DFT results

We ran r2SCAN+rVV10 on Y4Se5S in C2/m and found that its E_hull is 93 meV/atom, its E_coh is 5.54 eV per atom and its D_calc is 4.68 g/cm^3.
When MgHg2S3 in Immm is calculated with PBEsol, the lowest zone-centre optic mode frequency (negative when imaginary) is 47.55 cm-1.
We ran r2SCAN on Rh4SiSb3 in Pm and found that its optical absorption per unit volume of a small spherical particle in water between 400 and 700 nm is 12 μm²/μm³ and its optical absorption per unit volume of a small spherical particle in water between 700 and 1350 nm is 4.0 μm²/μm³.
We ran r2SCAN with HSE06 band edges on a Ni substitutional on Li in lithium tantalate (LiTaO3) in Pnma (remark: further charges may be stable) and found that its ZPL position for electron capture by a center of charge +2 is 2.69 eV, its d_FC (electron capture, initial charge state +2) is 1.03 eV, its average vibrational quantum for electron capture by a centre of charge +2 is 77 meV, its Huang–Rhys factor (lower bound) for electron capture in the +2 charge state is 13.4, its configuration-coordinate crossing-point barrier for electron capture by the +2 charge state is 0.67 eV and its PL band maximum ħω_max for radiative capture of a CBM electron in charge state +2 is 1.66 eV.
When Li3ReO4 in P2/c is calculated with r2SCAN shifted to the HSE06 gap, the index of refraction at 589 nm approximately perpendicular to the bc-plane is 2.28, the refractive index n_b at 589 nm is 3.04 and the refractive index at 589 nm at 5° to the c axis is 4.51.
We ran r2SCAN on Pr2Y3Pt3 in P-42_1c (remark: 4f moments left out) and found that its net spin moment is 0.00 Bohr magnetons per atom.
We ran r2SCAN on Ti3MnCo2 in P4/mmm and found that its CIELAB lightness L* is 79, its color coordinate a* is 0.00, its CIE 1976 b* coordinate is -2 and its CIELAB chroma is 2.
When Ti4AlCN2 in P-6m2 is calculated with SCAN (remark: doubtful: it includes the strain energy of another functional's geometry), the formation energy from the elements is -1.32 eV per atom.
We ran PBEsol+DMFT on PtFe15 in Pm-3m (uniaxially strained by -0.5% along [001]) and found that its theoretical bandgap is 0.00 eV.
When a Pb substitutional on Sb in Ti6VSb2 in P-62m (1/6 substitution) is calculated with SCAN+rVV10, the average DOS within approximately ±0.4 eV of the Fermi level is 0.964 states/eV per atom.
We ran TASK on MgZn3Te4 in P-43m (biaxially strained by -1.5% in the (110) plane) and found that its theoretical bandgap is 2.69 eV. As measured, unstrained MgZn3Te4 (alloy, F-43m) has a band gap of 2.4 eV (UV-vis-NIR transmittance).
When In2CrAlO6 in R3 is calculated with HSE06 (remark: doubtful), the theoretical widest band gap in the vicinity of the Fermi level is 3.505 eV.